The element La has an electron affinity of 54 kJ/mol.

Tables give the electron affinity of Ce as 58 kJ/mol.

Pr's electron affinity is 11 kJ/mol.

In the gas phase, F has an electron affinity of 328 kJ/mol as a free atom.